According to DFT-LDA, Se [P3121] (+2% uniaxial strain along [11-20]) has a calculated direct gap E_g,dir of 0.314 eV. Experimentally, unstrained Se (P3221) has a smallest direct gap of 1.95 eV (at an unstated temperature).
At the HSE06 hybrid DFT level, CaCO3 [R32] shows a calculated bandgap of 7.0 eV.
According to PBEsol on HSE06 bands with spin–orbit coupling, AlGaP₂ [P-4m2, No. 115] (+1.2% (110) biaxial strain) (remark: doubtful) has a μ_e,⊥(300 K) along the strain-plane normal of 138.2 cm²/(V s).
According to r2SCAN meta-GGA, AuInMg [P4₂/mmc, No. 131] has a crystal density of 8.28 g/cm3, an energy above the convex hull of competing phases of 30 meV per atom, a cohesive energy of 2.94 eV/atom and a D(E_F) of 0.39 per eV per atom.
At the PET-OMAD-S (machine-learned potential) level, Mg3ZnSe4 [P-43m] shows a Hill shear modulus of 15.50 GPa, a Young's modulus E in the Hill approximation of 42.09 GPa, a frequency of the highest optical mode at Γ in the computed cell of 297.0 cm^-1, a mixing enthalpy with respect to F-43m ZnSe and F-43m MgSe of 10.87 meV per atom, a polycrystalline Poisson's ratio ν (Hill average) of 0.358 and a longitudinal sound velocity v_l (polycrystalline) of 4.326 km/s.
According to r2SCAN meta-GGA, AlIr₂La₆ [Immm, No. 71] has a net magnetization of 0.0 μB/atom.
According to DFT-LDA, GeO₄Si [Cmmm, No. 65] (remark: doubtful: it includes the strain energy of another functional's geometry) has an E_form of -2.5 eV/atom.
According to r2SCAN meta-GGA, InLiS₂ [Pm, No. 6] has a r2SCAN high-frequency relative permittivity of 4.69.